formula, symmetry, method, remark, result, expt.
Ba3Sr3As4P2, P-62m, HSE06, -, high-frequency dielectric constant ε_∞ 6.83; refractive index 2.61; n_max − n_min 0.464; normal-incidence reflectivity from ε_∞ 0.199; electronic contribution to the polarizability 61.1 Å³ per formula unit, -
GdBiO3, Cm, HSE06, -, high-frequency dielectric constant ε_∞ 4.12; refractive index 2.03; n_max − n_min 0.057; normal-incidence reflectivity from ε_∞ 0.115; electronic contribution to the polarizability 10.5 Å³ per formula unit, -
AgGaSnSe4, I-4, HSE06, -, high-frequency dielectric constant ε_∞ 7.03; refractive index 2.65; n_max − n_min 0.029; normal-incidence reflectivity from ε_∞ 0.204; electronic contribution to the polarizability 29.8 Å³ per formula unit, -
selenate jarosite RbFe3(SeO4)2(OH)6, -, HSE06, -, high-frequency dielectric constant ε_∞ 3.22; refractive index 1.80; n_max − n_min 0.072; normal-incidence reflectivity from ε_∞ 0.081; electronic contribution to the polarizability 29.2 Å³ per formula unit, -
CaTi3O7, Pnma, HSE06, -, high-frequency dielectric constant ε_∞ 3.50; refractive index 1.87; n_max − n_min 0.010; normal-incidence reflectivity from ε_∞ 0.092; electronic contribution to the polarizability 15.8 Å³ per formula unit, -
Sr2PdPtO6, R-3, r2SCAN, -, high-frequency dielectric constant ε_∞ 19.2; ionic dielectric constant 32.1; refractive index 4.39; n_max − n_min 0.226; normal-incidence reflectivity from ε_∞ 0.395; electronic contribution to the polarizability 25.5 Å³ per formula unit, -
Ba3SrCo4O12, Pmm2, r2SCAN+U and HSE06, has imaginary modes, high-frequency dielectric constant ε_∞ 5.18; refractive index 2.28; n_max − n_min 0.707; normal-incidence reflectivity from ε_∞ 0.152; electronic contribution to the polarizability 36.0 Å³ per formula unit; highest longitudinal-optic (LO) polar mode frequency 696 1/cm, -
Sr2VO4, P21/c, HSE06, -, high-frequency dielectric constant ε_∞ 3.51; refractive index 1.87; n_max − n_min 0.057; normal-incidence reflectivity from ε_∞ 0.092; electronic contribution to the polarizability 11.5 Å³ per formula unit, "Sr2VO4 (I4/mmm): electronic permittivity = 5.83 (polycrystal, 280 K, Lorentz fit to infrared reflectivity)"
MgCoTeO6, P-31c, r2SCAN+U and HSE06, -, high-frequency dielectric constant ε_∞ 4.79; ionic dielectric constant 6.42; refractive index 2.19; n_max − n_min 0.482; normal-incidence reflectivity from ε_∞ 0.139; electronic contribution to the polarizability 12.6 Å³ per formula unit, -
SnGe4O9, C2, r2SCAN, -, high-frequency dielectric constant ε_∞ 3.73; ionic dielectric constant 15.9; refractive index 1.93; n_max − n_min 0.081; normal-incidence reflectivity from ε_∞ 0.101; electronic contribution to the polarizability 20.4 Å³ per formula unit, -
CaV2O(PO4)2, Pnma, r2SCAN+U and HSE06, -, high-frequency dielectric constant ε_∞ 3.21; ionic dielectric constant 6.56; refractive index 1.79; n_max − n_min 0.066; normal-incidence reflectivity from ε_∞ 0.080; electronic contribution to the polarizability 17.0 Å³ per formula unit, -
LiH2PO4, Pna21, HSE06, -, high-frequency dielectric constant ε_∞ 2.20; refractive index 1.48; n_max − n_min 0.016; normal-incidence reflectivity from ε_∞ 0.038; electronic contribution to the polarizability 5.55 Å³ per formula unit, -
CaBiO2F, P21/m, r2SCAN, -, high-frequency dielectric constant ε_∞ 3.80; ionic dielectric constant 7.43; refractive index 1.95; n_max − n_min 0.193; normal-incidence reflectivity from ε_∞ 0.104; electronic contribution to the polarizability 9.71 Å³ per formula unit, -
NaScP2S6, Fdd2, HSE06, -, high-frequency dielectric constant ε_∞ 4.04; refractive index 2.01; n_max − n_min 0.267; normal-incidence reflectivity from ε_∞ 0.113; electronic contribution to the polarizability 30.5 Å³ per formula unit, -
Ca2N2S, C2/c, r2SCAN and HSE06, -, high-frequency dielectric constant ε_∞ 5.33; ionic dielectric constant 8.57; refractive index 2.31; n_max − n_min 0.448; normal-incidence reflectivity from ε_∞ 0.156; electronic contribution to the polarizability 12.2 Å³ per formula unit, -
ZnBeSi2N4, I-4, r2SCAN, -, high-frequency dielectric constant ε_∞ 4.61; ionic dielectric constant 4.34; refractive index 2.15; n_max − n_min 0.002; normal-incidence reflectivity from ε_∞ 0.133; electronic contribution to the polarizability 9.67 Å³ per formula unit, -